Calculated properties

SrGaSiH (No. 156) was studied in r2SCAN+D3(BJ), where its V/N equals 18.5 A^3/atom. When SrGaSiH (P3m1) is measured, the volume is 19.00 Å³/atom (diffraction). LaRhSi2B (I4mm) was studied in r²SCAN, where its V/N equals 16.1 A^3/atom. Within PBEsol, TlSbTe2 (No. 166) is found to have a V/N of 32.4 A^3/atom. When TlSbTe2 (R-3m) is measured, the volume is 32.93 Å³/atom (diffraction). Within r2SCAN+rVV10, KMnHO (No. 29) is found to have a V/N of 15.8 A^3/atom. Within r²SCAN, CsNbO2F2 (No. 157) is found to have a V/N of 18.2 A^3/atom. ordered AgBr0.25Cl0.75 (No. 221) was studied in GFN1-xTB (tight binding), where its V/N equals 22.6 A^3/atom. In5Sn (R32) was studied in PBEsol, where its V/N equals 25.8 A^3/atom. Within r²SCAN, La4NiPtSb4 (P21/m) (no spin) is found to have a V/N of 28.7 A^3/atom. Within r²SCAN, CaC2-I (I4/mmm) (-1.5% uniaxial strain along [110]) is found to have a V/N of 15.8 A^3/atom. Experiment gives unstrained CaC2 (P-1) a volume of 16.32 Å³/atom (diffraction). Within PET-OMAD-S (machine-learned potential), ordered Ba0.25Sr0.75F2 (No. 221) is found to have a V/N of 16.8 A^3/atom. Within r2SCAN+U, Co3(BO3)2 (Pnnm) is found to have a V/N of 9.5 A^3/atom. Experiment gives it a volume of 9.49 Å³/atom (diffraction). Within r2SCAN+U, SrLaFeTiO6 (F-43m) is found to have a V/N of 12.1 A^3/atom. AcRuGa2 (No. 63) was studied in r²SCAN, where its V/N equals 22.3 A^3/atom. Within r2SCAN+rVV10, Li2RhSb (No. 216) is found to have a V/N of 15.0 A^3/atom. Within rev-vdW-DF2, Na3HS (No. 167) is found to have a V/N of 17.5 A^3/atom. Within PBEsol, CsBaAs2P5 (P21) is found to have a V/N of 30.8 A^3/atom. Ac3Bi2Sb (P4/nmm) was studied in r²SCAN, where its V/N equals 40.5 A^3/atom. Mn2CrO4 (No. 15) was studied in r2SCAN+U, where its V/N equals 11.0 A^3/atom. RbSc3O5 (P-6m2) was studied in HSE06, where its V/N equals 13.4 A^3/atom. B1 SrTe was studied in PBE, where its V/N equals 38.0 A^3/atom. K2S (No. 225) (under 3 GPa pressure) was studied in PET-MAD-S 1.6 (machine-learned potential), where its V/N equals 29.9 A^3/atom. When K2S (Fm-3m) at ambient pressure is measured, the volume is 33.65 Å³/atom (diffraction). Within r2SCAN+rVV10, LiTlI2 (No. 140) is found to have a V/N of 32.9 A^3/atom. Within r2SCAN+rVV10, PdAs3 (No. 204) is found to have a V/N of 20.3 A^3/atom. Within PBEsol, body-centered tetragonal In is found to have a V/N of 25.6 A^3/atom. When In (I4/mmm) is measured, the volume is 26.14 Å³/atom (diffraction). Within PBEsol, wurtzite ZnO (P63mc) (-2.25% biaxial strain in the (0001) plane) is found to have a V/N of 11.5 A^3/atom. As measured, unstrained ZnO (P63mc) has a volume of 11.90 Å³/atom (293 K, diffraction). YRhH3 (Pm-3m) was studied in PBEsol, where its V/N equals 9.5 A^3/atom. Ti2ZrC3 (No. 139) was studied in PBEsol, where its V/N equals 10.9 A^3/atom. Within r²SCAN, CuAgZn2 (No. 225) is found to have a V/N of 14.0 A^3/atom. Within r²SCAN, Tb2Pd3CuP4 (No. 21) is found to have a V/N of 16.1 A^3/atom. Within GFN1-xTB (tight binding), diamond-cubic Ge (No. 227) ((001) plane strained biaxially by -0.75%) is found to have a V/N of 24.2 A^3/atom. In experiments on unstrained Ge (Fd-3m), the volume is 22.63 Å³/atom (diffraction). Within r²SCAN, Zr2TaC2N (P-3m1) is found to have a V/N of 12.0 A^3/atom. Within r²SCAN, Tl2Hg3Te4 (No. 15) is found to have a V/N of 34.4 A^3/atom. In the lab, it shows a volume of 31.42 Å³/atom (293 K, diffraction).